Computed values

- Pt1 S4 Sn2 Te4 Ti1 (Cm): r²SCAN mean distance from Pt to its 6 nearest neighbours 2.583 Å, mean distance from Ti to its 6 nearest neighbours 2.641 Å
- ScAl3N4 (Cm): HSE06 computed least direct gap 5.11 eV
- Al1 As4 In3 (P3m1): LDA (remark: doubtful: the gap is so narrow that the bands may be crossed or inverted) computed smallest direct gap 0.083 eV
- Hf2 Ni2 Sn1 (P4₂/mnm), (100) surface, film 10.5 angstroms in thickness: r²SCAN work function 3.80 eV
- alpha-quartz silica: HSE06 computed smallest direct gap 8.026 eV; vs measured: SiO2 (P42/mnm): optical gap = 8.75 eV (single crystal, 290 K, optical absorption threshold)
- Ga5 Ni1 Rh6 (Immm): r²SCAN formation energy -0.65 eV per atom
- rock-salt ScS (Fm-3m): r²SCAN electron phonon coupling lambda 0.89, three lowest branches share of lambda 89 %, superconducting temperature 8.5 K, superconducting temperature anisotropic 9.2 K, superconducting temperature by McMillan's formula 8.8 K, superconducting temperature by Allen and Dynes formula 9.2 K; vs measured: electron–phonon coupling constant = 0.61 (rocksalt, ceramic, by McMillan's formula, specific heat with McMillan formula), superconducting temperature = 4.8 K (by specific heat, on a polycrystal)
- Ti2RhIrAs2 (Pm): r²SCAN shifted to the HSE06 gap computed onset above band gap 0.44 eV, onset of direct absorption at 10 per μm 2.67 eV, direct absorption at 589 nm 0.16 per μm, efficiency of an ideal solar cell 0.5 μm thick by direct absorption 14.7 %
- Ba1 S1 Se2 (P-42₁m), under uniaxial strain of -2% in the [100] direction: HISS computed band gap 2.28 eV
- Cd1 Te5 Zn4 (P3m1): r²SCAN+rVV10 volume 29.4 Å³ per atom
- Te₂O₅(100) with a Hf₂N₂S(0001) overlayer, fit 3: r²SCAN+rVV10 with HSE06 band edges valence offset (film less substrate) 1.24 eV, conduction offset (film less substrate) -0.340 eV
- Ni2 Pt1 Si4 (R-3m): MACE-MPA-0 (machine-learned potential) lowest optical phonon at the zone centre (negative if imaginary) 78.17 cm⁻¹
- Sc3 Si3 V2 (P6₃/mcm): r²SCAN bulk modulus 101 GPa
- Ge1 Mg3 S4 (I-42m), same cell size and shape as Mg₃GeSe₄: r²SCAN computed smallest direct gap 2.526 eV
- Ba1 Mo1 O8 V2 (C2/m): r²SCAN+U shifted to the HSE06 gap computed onset above band gap 0.17 eV, onset of direct absorption at 10 per μm 2.54 eV, direct absorption at 589 nm 0.10 per μm, efficiency of an ideal solar cell 0.5 μm thick by direct absorption 16.7 %
- Ce3 Na4 S8 Sn1 (R-3m): r²SCAN magnetisation 0.020 T, spin polarisation at Fermi level 30 %